optB86b-vdW run on Cu3Au-type CrPt₃ finished: D(E) averaged from about 0.4 eV below to about 0.4 eV above EF = 1.128 states/eV per atom, DOS spin polarization near EF = 59.56 %, largest on-site spin moment = 2.745 μB; vs experimental value: ordered moment = 2.88 μB (for Cr, polarized neutron diffraction)
PBEsol run on rhombohedral Sb₆GaP₄As₃ in R3m, on the lattice of In6GaP4As3 finished: D(E) averaged from about 0.4 eV below to about 0.4 eV above EF = 0.508 states/eV per atom
r²SCAN run on ZrPtGe in Pnma finished: D(E) averaged from about 0.4 eV below to about 0.4 eV above EF = 0.244 states/eV per atom
HSE06 run on rhombohedral Ti₂Zr₂MoC₅ in R3m, lutetium substitutional on zirconium (site 1 of 2), 1 in 8 finished: D(E) averaged from about 0.4 eV below to about 0.4 eV above EF = 0.163 states/eV per atom